{"formula": "Li1 O4 Si1 Y1", "sg": "P21/c", "xc": "an estimate of Ce³⁺'s light (PBEsol ΔSCF and a learned potential's force constants)", "predicted Stokes shift ΔS of the Ce³⁺ activator [eV]": 0.34, "estimated bandwidth of each component of the Ce³⁺ emission doublet at 300 K [meV]": 235}
{"formula": "ThCl4(100) (I41/amd)/CaP(10-10) (P-62m) heterostructure", "xc": "r2SCAN+rVV10 with HSE06 band edges", "valence band offset (ThCl4 relative to CaP) [eV]": -4.23, "conduction band offset (ThCl4 relative to CaP) [eV]": -0.174}